Crystal & Symmetry & System & expt. & Theory & Remark & Result \\
\hline
Nb & Im-3m & +2% biaxial strain in the (001) plane, other dimensions held & unstrained Nb (Im-3m): plasma energy = 7.21 eV (from infrared Drude fit, optical), plasma energy = 7.91 eV (from infrared Drude fit, optical), product of resistivity and mean free path = 3.7 10⁻¹⁶ Ω m² (the empirical constant of Goodman and Kuhn) & SG4 & - & DOS near E$_{F}$ (about ±0.2 eV) 1.571 states/eV per atom; Fermi-surface average of v$_{F}$ 5.402 10⁵ m/s; intraband plasma frequency ω$_{p}$ (isotropic average) 9.010 eV; ab-plane unscreened plasma frequency 8.946 eV; intraband plasma energy for polarisation parallel to the c axis 9.137 eV; orientationally averaged ρλ figure of merit 3.981 10⁻¹⁶ Ω m² \\
Ag$_{2}$RhZn$_{5}$(100) slab & #139 & 9.8 Å thick & - & N12 & - & DOS near E$_{F}$ (about ±0.2 eV) 0.266 states/eV per atom \\
ordered LaIn$_{0.5}$Ga$_{0.5}$(110) slab & #123 & 10.7 Å thick & - & DFT (LDA) & - & DOS near E$_{F}$ (about ±0.2 eV) 0.993 states/eV per atom \\
Cu$_{2}$GaY$_{2}$(100) slab & #15 & 9.1 Å thick & - & optPBE-vdW & - & DOS near E$_{F}$ (about ±0.2 eV) 0.921 states/eV per atom \\
AuGeYZn$_{2}$ & #107 & - & - & WC & - & DOS near E$_{F}$ (about ±0.2 eV) 0.307 states/eV per atom \\
V2FeNi3 & P4/mmm & - & - & DFT (r2SCAN) & - & DOS near E$_{F}$ (about ±0.2 eV) 0.690 states/eV per atom; spin polarization P close to the Fermi level -1.73 %; maximum spin magnetic moment on a single atom 2.849 μ_B \\
AlB$_{2}$ & #191 & uniaxially strained by -0.5% along [0001] & - & hybrid DFT (HSE06) & - & DOS near E$_{F}$ (about ±0.2 eV) 0.106 states/eV per atom; energy relative to the unstrained structure 0.341 meV atom⁻¹; axial stress under uniaxial loading (tensile positive) -2.416 GPa \\
IrRe$_{3}$ & #221 & - & - & DFT (r2SCAN) & doubtful & DOS near E$_{F}$ (about ±0.2 eV) 0.696 states/eV per atom; elastic constant C$_{12}$ 305.2 GPa \\